compound  space group  case  functional  remark  result  lab value
orthorhombic LaGaO3(001)/orthorhombic GdScO3(100) stack  -  -  r2SCAN+rVV10 with HSE06 band edges  4f levels left out  valence band step from GdScO3 to LaGaO3 -0.122 eV; conduction band step from GdScO3 to LaGaO3 -0.901 eV  -
Cs2CuMoS4  Fddd, no. 70  -  r2SCAN+rVV10  -  average spin moment ms per Mo site including the moments it induces 1 μB  -
SrCuTeF  P4/nmm, no. 129  ε_[100] = +2.4%, uniaxial  DFT (PBEsol)  without LO-TO splitting  highest optical phonon frequency at Γ 267 cm-1  -
Sc4AsS2  Cmcm, no. 63  -  DFT (r2SCAN)  -  mean net atomic charge of Sc from Bader analysis 1.40 e; mean net atomic charge of As from Bader analysis -2.03 e; mean net atomic charge of S from Bader analysis -1.79 e  -
ordered Cs0.5Rb0.5KAuSb  Pm, no. 6  -  DFT (PBEsol)  -  V/N 35.8 Å^3/atom  -
Ca5Ga6O14  Cmc21, no. 36  Mg substitutional on Ga, Wyck. 8b, frac. coords. 0.24 0.1 0.27  r2SCAN with HSE06 band edges  -  E_ZPL (electron capture, initial charge 0) 3.39 eV; relaxation energy for electron capture in charge state 0 1.22 eV; avg. phonon energy (e⁻ capture at q = 0) 53 meV; lower limit of the Huang-Rhys parameter for electron capture at q = 0 22.9; classical NMP barrier (e⁻ capture, initial charge state 0) 0.97 eV; emission peak energy for radiative electron capture in charge state 0 2.18 eV  -
ZrSn2O6  P-31m, no. 162  -  hybrid DFT (HSE06)  -  calculated Eg 5.02 eV  -
spinel HgCr2O4  -  -  r2SCAN+U  -  m(Cr) 2.50 μB  ordered moment = 1.74 μB (for Cr, assuming a single magnetic phase, at a low temperature, by neutron diffraction, on a polycrystal)
Mg4PoSe3  R3m, no. 160  -  r2SCAN+rVV10  -  shear modulus 15 GPa; E 41 GPa  -
cubic NiAl(110) covered by monoclinic CuAl(001)  -  -  r2SCAN+rVV10  -  interface separation energy 2.75 J/m2; smallest cross-interface atomic separation 2.34 Å; contact potential difference Φ(CuAl) − Φ(NiAl) -0.126 eV  -
KZnSb  P63/mmc, no. 194  -  r2SCAN+rVV10  -  mean K Bader volume 22.6 Å³; mean Zn Bader volume 22.9 Å³; mean Sb Bader volume 45.8 Å³  -
La3Rh9P2  P-3m1, no. 164  -  DFT (r2SCAN)  -  product of resistivity and electron mean free path along the least favourable axis 29.8 ×10⁻¹⁶ Ω m²; spin polarisation of the current -21 %  -
Ruddlesden-Popper Sr2TiO4  -  As substitutional on O (next to 1 Ti), 1 of 20 replaced  DFT (PBEsol)  -  net spin magnetic moment per cell 1 μB; maximum site-projected spin moment 0.417 μB  -
LuPtAs  P63/mmc, no. 194  -  DFT (r2SCAN)  -  unscreened plasma energy of the conduction electrons 3.44 eV; lowest bare plasma energy over all polarisations 2.78 eV; lowest plasmon excitation energy 15.28 eV; solar-weighted absorptance of an optically thick sample 51 %; VLT (10 nm film) 35 %; width of the energy range where the principal components of Re ε differ in sign 0.12 eV  -
GaAs1−xPx (x = 0.4375)–InxAl1−xP (x = 0.4375) heterointerface grown on AlAs0.5P0.5(110)  -  -  HSE06 + spin-orbit coupling  -  conduction band step from GaAs0.5625P0.4375 to In0.4375Al0.5625P -0.406 eV; valence band step from In0.4375Al0.5625P to GaAs0.5625P0.4375 0.518 eV; calculated energy gap of GaAs0.5625P0.4375 1.894 eV; calculated energy gap of In0.4375Al0.5625P 2.005 eV  -
Y5AgSe8  C2/m, no. 12  -  DFT (r2SCAN)  -  D_calc 5.12 g/cm³; formation energy with respect to competing phases 45 meV atom⁻¹; cohesion energy 5.06 eV per atom  -